Calculated properties

Calculations on Ti4Ga5Al (P4/m, tetragonal) with r2SCAN meta-GGA yield a bulk elastic modulus of 119 GPa.

Calculations on Hf2Re3Fe (R-3m, rhombohedral) with DFT (PBEsol) yield a volume per atom of 16 A^3/atom.

In experiments on unstrained BaNiO3 (P63mc), the volume is 13.20 Å³/atom (diffraction). Calculations on BaNiO3 (P63mc) (+0.75% biaxial strain in the (0001) plane) with PET-MAD-S 1.6 (machine-learned potential) (remark: doubtful) yield a volume per atom of 13 A^3/atom.

With r²SCAN with the gap of HSE06, with independent particles, we obtain for SnGe7B24 (Cm, monoclinic) a max. principal RI (λ = 1550 nm) of 3.43.